First-principles data

r²SCAN gives LaYGaSi [#38] a cell volume per atom of 25 Å3/atom.

r²SCAN predicts that AgInSn2 [#123] has a cell volume per atom of 24 Å3/atom.

SevenNet-l3i5 (machine-learned potential) predicts that Sr2Ni6Sn [#12] has a cell volume per atom of 17 Å3/atom.

r²SCAN gives MnU2O2Se3 [#139] a cell volume per atom of 19 Å3/atom.

MACE-MPA-0 (machine-learned potential) predicts that Mg2SiGeO6 [#12] (1 + 1 superlattice) has a cell volume per atom of 9 Å3/atom.

r²SCAN gives RbCu3Sc2Te5 [#63] a cell volume per atom of 26 Å3/atom.

r2SCAN+D3(BJ) predicts that A15 V3Ir has a cell volume per atom of 13 Å3/atom. Experiment gives it a volume of 13.70 Å³/atom (diffraction).

r²SCAN gives CaO2 (calcium peroxide) [#71] a cell volume per atom of 13 Å3/atom.

MACE-MPA-0 (machine-learned potential) gives YMgAl4 [#216] a cell volume per atom of 20 Å3/atom.

r²SCAN predicts that YMnO4 [I41/amd] has a cell volume per atom of 13 Å3/atom.

optB88-vdW gives Au2Cu [#139] (remark: doubtful: it relaxed to a cell whose proportions differ from the given one's by over 8%) a cell volume per atom of 16 Å3/atom.

PBEsol gives TiNb3S6Se2 [#166] a cell volume per atom of 19 Å3/atom.